We ran r2SCAN+rVV10 on Cmc21 Si2N2O(110) on P-3m1 TiS2(0001) and found that its interface separation energy is 0.45 J/m2, its closest atomic contact across the interface is 1.72 Å and its interface dipole is 0.08 eV. When Ti2VAl (space group #225) is calculated with DFT-r2SCAN (remark: metallic, and in good metals electrons carry most of the heat), the bulk/shear modulus ratio is 1.93, the longitudinal elastic wave velocity (v_l) is 6.72 km/s, the transverse sound velocity is 3.72 km/s, the average speed of sound is 4.14 km/s, the Θ_D is 489 K and the theoretical minimum κ_L is 1.2 W/m·K. When Ca12MgAg6 (space group #204) is calculated with DFT-r2SCAN, the per-atom electron population of the occupied Ag(4d) states is 9.9 and the occupied Ag 4d band centre relative to E_F is -5.15 eV. We ran r2SCAN+rVV10 shifted to the HSE06 gap on aluminum monotelluride (space group #194) and found that its RI (long-wavelength limit) is 2.74, its electronic contribution to the dielectric constant is 7.51, its n at 589 nm is 3.03, its long-wavelength refractive-index anisotropy is 0.175, its birefringence at 589 nm is 0.200 and its threshold energy for direct absorption of 1 per micrometer is 2.76 eV. We ran r2SCAN+rVV10 on Ba2PtBi5 (space group I4mm) and found that its bare Drude plasma energy is 3.68 eV, its minimum Drude plasma frequency over polarization directions is 3.03 eV, its lowest plasmon energy is 10.18 eV, its plasmonic quality factor −ε_1/ε_2 at 633 nm is 0.26, its solar-weighted absorptance of an optically thick sample is 41 % and its visible transmittance T_vis at a film thickness of 10 nm is 31 %. When NbRh2Hg (space group I4/mmm) (+1% biaxial strain in the (001) plane) is calculated with SevenNet-l3i5 (machine-learned potential) (remark: doubtful: it relaxed to a cell whose proportions differ from the given one's by over 8%), the cell volume per atom is 16.6 Å^3/atom. When a (0001)-oriented YPd3Ga2 surface (space group #194) is calculated with DFT-r2SCAN, the work function φ is 4.44 eV. When potassium calcium bromide (space group #63) (-0.75% biaxial strain in the (001) plane) is calculated with PET-OMat-S (machine-learned potential), the minimum optical phonon frequency ω_min at the Γ point (imaginary modes negative) is 37.05 cm^-1. When a random alloy of Zr0.619W0.381S2 (space group P-3m1) is calculated with r2SCAN+rVV10, the ΔH_mix is 36.1 meV/atom, the enthalpic interaction parameter is 0.459 eV per shared site, the net spin moment m_s is 0.06 Bohr magnetons per atom, the density is 5.01 g/cc and the relative volume deviation from Vegard's law is 0.3 %. We ran TM on Gd3ScN (space group #221) and found that its net spin moment is 4.59 Bohr magnetons per atom. We ran r2SCAN+rVV10 on Cd2SeS (space group I-42d) and found that its average vibrational frequency of the cadmium atoms is 99 cm^-1, its average vibrational frequency of the selenium atoms is 150 cm^-1 and its average vibrational frequency of the sulfur atoms is 249 cm^-1. When C36 Laves phase MgNi2 is calculated with r2SCAN+rVV10, the enthalpy of formation is -0.15 eV/atom. Experimentally, MgNi2 (P63/mmc) has a formation enthalpy of -53.09 kJ/mol (calorimetry). When vanadium tetrafluoride (space group #14) is calculated with r2SCAN+U+rVV10, the root-mean-square displacement of V along one axis at 0 K is 0.042 Å and the root-mean-square displacement of F along one axis at 0 K is 0.067 Å. When free holes in selenium (space group #20) is calculated with r2SCAN + spin-orbit coupling, the Seebeck coefficient at room temperature and a carrier concentration of 1e+18 cm⁻³ is 545 uV/K, the Seebeck coefficient at room temperature and a carrier concentration of 1e+19 cm⁻³ is 352 uV/K, the Seebeck coefficient at room temperature and a carrier concentration of 1e+20 cm⁻³ is 198 uV/K and the Seebeck coefficient at room temperature and a carrier concentration of 1e+21 cm⁻³ is 95 uV/K. We ran DFT-r2SCAN on a (131)-oriented SrAg4Cd surface (space group #65) and found that its γ_surf is 0.78 J/m2. When GdIr2 (space group Fd-3m) is calculated with vdW-DF-cx, the spin magnetic moment of Gd is 6.97 μB.